Experimentally, In (I4/mmm) at ambient pressure has a volume of 26.02 Å³/atom (diffraction). r2SCAN gives body-centered tetragonal indium (at 1.5 GPa) (remark: doubtful) a V/N of 25.3 Å³ per atom.

r2SCAN+rVV10 predicts that monoclinic BiSr2O3I (P2_1/m) has a formation energy from the elements of -2.25 eV atom⁻¹.

r2SCAN predicts that monoclinic cadmium zinc selenide (Cd3ZnSe4) (P2_1) (ε_[001] = +1.5%, uniaxial) has a calculated min. direct gap of 1.209 eV.

Experiment gives OsP4 (P21/c) a density of 6.78 g/cm³ (r (CdP4 type), 298 K, X-ray density). r2SCAN predicts that alpha-osmium tetraphosphide has a ρ of 6.72 g cm⁻³ and a cohesive energy per atom of 4.78 eV atom⁻¹.

In the lab, RbNbO3 (P-1) shows a volume of 17.27 Å³/atom (diffraction). HSE06 gives cubic rubidium niobate a V/N of 13.0 Å³ per atom.

HSE06 gives cubic platinum tin telluride (PtSnTe) (P2_13) a calculated E_g^dir of 0.53 eV.

When PbF4 (I4/mmm) is measured, the formation enthalpy is -222.3 kcal/mol (single crystal, 298 K). r2SCAN predicts that tetragonal PbF4 (lead tetrafluoride) (I4/mmm) has a formation energy from the elements of -2.04 eV atom⁻¹.

PW91 gives LaPd2 (P6/mmm) (on the lattice of LaCu2) a calculated bandgap energy of 0.00 eV.

r2SCAN gives a sheet of Ge4Se3S (remark: doubtful: it includes the strain energy of another functional's geometry) a formation energy from the elements of -0.11 eV atom⁻¹.

r2SCAN gives trigonal zirconium titanium thallium carbide (ZrTiTlC) (P-3m1) a formation energy from the elements of -0.68 eV atom⁻¹.

PBEsol predicts that rock salt lithium chloride (+3.6% biaxial (001) strain at constant perpendicular cell length) has a mean nearest-neighbour (NN) spacing of 2.530 Å, a shortest Li nearest-neighbour distance of 2.530 Å and a longest Li–neighbour distance in the first coordination sphere of 2.621 Å.

r2SCAN gives Nb5Si3C Nowotny phase a ρ of 7.04 g cm⁻³, a ΔE vs. competing phases of 0 meV per atom, a cohesive energy per atom of 6.70 eV atom⁻¹ and a total DOS at the Fermi energy of 0.48 per eV per atom.

PBE+D3 gives tetragonal Mg4CBr4 (I4/mmm) (at 3 GPa) (remark: doubtful) a reciprocal of the direction-averaged inverse hole effective mass of 0.447 mₑ.

G0W0 with spin-orbit coupling predicts that cubic francium bismuth fluoride (FrBiF6) (Fm-3m) has a calculated bandgap energy of 8.04 eV.

In the lab, Na (Im-3m) shows an electron–phonon coupling constant of 0.16 (recommended thermodynamic lambda). PBEsol predicts that cubic Na (sodium) (Im-3m) has a total EPC strength λ of 0.181 and a 300 K electron mean free path of 39.11 nm.

r2SCAN gives orthorhombic NaGaH4 (sodium gallium hydride) (Ama2) a modulus of rigidity (G) of 8.5 GPa and a Young's modulus of 21 GPa.

Experimentally, TiCl2 (P-3m1) has a density of 3.13 g/cm³ (298 K, printed as relative density). r2SCAN+U+rVV10 gives TiCl2 (Fd-3m) a ρ of 2.84 g cm⁻³ and a ΔE vs. competing phases of 15 meV per atom.

optB88-vdW predicts that a two-dimensional (2D) nanosheet of indium gallium oxide (InGaO2) (180°-twisted bilayer, O-on-In stacking) has an adhesion energy between the two layers of 0.820 J/m2.

In experiments on BaTe (Fm-3m), the density is 5.13 g/cm³ (298 K). HSE06 predicts that rock salt barium telluride has a calculated E_g^dir of 2.74 eV and a ρ of 5.03 g cm⁻³.

PBE gives Fe2CoAg (Pmmm) a net magnetization of 1.76 μ_B/atom.

r2SCAN+rVV10 predicts that monoclinic sodium iron oxide (NaFe3O5) (C2/m) has a net magnetization of 0.00 μ_B/atom.

As measured, ZnS (F-43m) has an electron mass of 0.2 m_e (infrared cyclotron resonance in pulsed fields). PBE predicts that zinc blende ZnS has a conduction-band effective mass of 0.17 mₑ.

In experiments on ScAl3 (Pm-3m), the bulk modulus is 91.5 GPa (L12 ordered cubic, 298 K). PBEsol, Reuss's bound at 300 K predicts that L12 scandium trialuminide has a PBEsol Reuss bulk modulus K_R at 300 K of 87 GPa.

r2SCAN predicts that CsCl-type MgLu has a net magnetization of 0.00 μ_B/atom.

PBEsol gives AlB2-type yttrium diboride a bulk modulus of 173 GPa.

HSE06 predicts that tetragonal sodium lithium copper selenide (Na2Li2Cu2Se3) (I4mm) has a calculated bandgap energy of 1.90 eV.

PBE predicts that cubic barium rhodium germanide (Ba3Rh4Ge4) (I-43m) has a ρ of 7.44 g cm⁻³, a cohesive energy per atom of 4.59 eV atom⁻¹ and a total DOS at the Fermi energy of 0.54 per eV per atom.

PBE predicts that tetragonal Na2CsHSe2 (I4mm) has a ρ of 3.32 g cm⁻³, a ΔE vs. competing phases of 28 meV per atom and a cohesive energy per atom of 2.60 eV atom⁻¹.

In the lab, CdCr2O4 (Fd-3m) shows a density of 5.79 g/cm³ (cubic, 290 K). r2SCAN+rVV10 gives spinel cadmium chromite (Fd-3m) a ρ of 5.89 g cm⁻³, a ΔE vs. competing phases of -21 meV per atom and a cohesive energy per atom of 5.06 eV atom⁻¹.

r2SCAN predicts that orthorhombic Sc-Ir-Al compound ScIrAl (Pnma) has a ρ of 8.58 g cm⁻³, a cohesive energy per atom of 5.95 eV atom⁻¹ and a total DOS at the Fermi energy of 0.54 per eV per atom.

PBE gives tetragonal Ag-Cu-Al compound AgCuAl2 (P4/mmm) a lowest zone-center optical phonon frequency (negative if imaginary) of 59.06 cm⁻¹.

Measurements on Se (P21/c) find a volume of 28.47 Å³/atom (173 K, diffraction). PET-OMAD-S (machine-learned potential) gives orthorhombic Se (selenium) (Pmma) a V/N of 21.8 Å³ per atom.